compound; symmetry; measured; method; volume [Å³/atom]
Pt3Ga; I4/mcm; Pt3Ga (P4/mbm): volume = 14.76 Å³/atom (diffraction); DFT-PBEsol; 14.7